In experiments on SrSi2 (I41/amd), the superconducting temperature is 3.1 K. Calculations on β-SrSi2 (I4_1/amd, tetragonal) with isotropic Eliashberg theory in PBEsol yield a superconducting transition temperature from isotropic Eliashberg theory of 0.2 K.